Computed values

r2SCAN+U+rVV10 gives HgCu2Cs3Cl9 (space group P-3m1) a formation energy from the elements of -1.4 eV/atom.
r2SCAN meta-GGA gives PtNiCu6 (space group C2/m) a formation energy from the elements of 0.0 eV/atom.
In the lab, TiCo2Si (Fm-3m) shows a formation enthalpy of -245.6 kJ/mol (powder, 298 K, high-temperature direct synthesis calorimetry). AM05 predicts that TiCo2Si (space group Fm-3m) has a formation energy from the elements of -0.7 eV/atom.
r2SCAN meta-GGA gives Al5Co2Ru3 (space group P2/m) a formation energy from the elements of -0.6 eV/atom.
r2SCAN+rVV10 predicts that InScAg2Se4 (space group I-4) has a formation energy from the elements of -0.8 eV/atom.
r2SCAN meta-GGA predicts that AlIrRh2 (space group I4/mmm) has a formation energy from the elements of -0.5 eV/atom.
rev-vdW-DF2 gives La2OIBr (space group C2/m) a formation energy from the elements of -2.3 eV/atom.
DFT (PBEsol) predicts that Zr3ScN4 (space group Pm-3m) has a formation energy from the elements of -2.0 eV/atom.
r2SCAN meta-GGA predicts that Ni14VSi (space group P4/mmm) has a formation energy from the elements of -0.1 eV/atom.
DFT-LDA predicts that ZrW2S6 (space group C2/m) (remark: doubtful: it includes the strain energy of another functional's geometry) has a formation energy from the elements of -1.0 eV/atom.
PET-OMat-S (machine-learned potential) predicts that Pd2Pt2Ba2Sb3 (space group I-4m2) has a formation energy from the elements of -0.7 eV/atom.
r2SCAN meta-GGA predicts that ThCs2F6 (space group Immm) has a formation energy from the elements of -3.8 eV/atom.
r2SCAN+rVV10 predicts that AuCs4ICl2 (space group I4/mmm) has a formation energy from the elements of -1.6 eV/atom.
DFT (PBEsol) gives Al2PNbO8 (space group Cmmm) a formation energy from the elements of -2.6 eV/atom.
r2SCAN+rVV10 gives C14H11Br2N (space group P21) a formation energy from the elements of 0.0 eV/atom.
r2SCAN+rVV10 gives MgSiSe3 (space group P21/c) a formation energy from the elements of -0.8 eV/atom.
r2SCAN meta-GGA gives CaAg4In8 (space group I4/mmm) a formation energy from the elements of -0.1 eV/atom.
In the lab, Bi2O3 (monoclinic, P21/c) shows a formation enthalpy of -574 kJ/mol, or -1.19 eV/atom (298 K). r2SCAN meta-GGA gives Bi2O3 (space group Fd-3m) a formation energy from the elements of -1.2 eV/atom.
PET-OMat-S (machine-learned potential) gives Ti4AuSiN2 (space group P-6m2) a formation energy from the elements of -1.2 eV/atom.
r2SCAN meta-GGA predicts that Zn4Ir4La3 (space group Immm) has a formation energy from the elements of -0.6 eV/atom.
SCAN predicts that SnSr3Ge5P6 (space group Cm) (remark: doubtful: it includes the strain energy of another functional's geometry) has a formation energy from the elements of -0.5 eV/atom.
DFT (PBEsol) gives RhGe2 (space group Fm-3m) a formation energy from the elements of -0.4 eV/atom.
r2SCAN meta-GGA predicts that BeMnCaP2 (space group P3m1) has a formation energy from the elements of -0.9 eV/atom.
r2SCAN meta-GGA predicts that ScLa2BaO5 (space group Immm) has a formation energy from the elements of -3.4 eV/atom.
HSE06 hybrid DFT predicts that RhNb3 (space group P4/mmm) (remark: doubtful: it includes the strain energy of another functional's geometry) has a formation energy from the elements of -0.3 eV/atom.
r2SCAN+rVV10 predicts that Ga(NH3)3F3 (space group P21/c) has a formation energy from the elements of -1.1 eV/atom.
Measurements on TiS (P63/mmc) find a formation enthalpy of -65 kcal/mol (298 K). mBEEF gives NiAs-type TiS a formation energy from the elements of -1.4 eV/atom.
MS1 gives Al2Au2Sr (space group P4/nmm) a formation energy from the elements of -0.8 eV/atom.
Experiment gives Ca3Si2O7 (P21/c) a formation enthalpy of -3940.1 kJ/mol (298 K). r2SCAN meta-GGA gives rankinite (Ca3Si2O7) a formation energy from the elements of -3.3 eV/atom.
MACE-MPA-0 (machine-learned potential) predicts that WIr2Co (space group Ama2) has a formation energy from the elements of -0.2 eV/atom.
PET-OMat-S (machine-learned potential) predicts that CdNi5As (space group P4/mmm) has a formation energy from the elements of 0.0 eV/atom.
r2SCAN meta-GGA gives Cu5Pt6 (space group P-1) a formation energy from the elements of -0.1 eV/atom.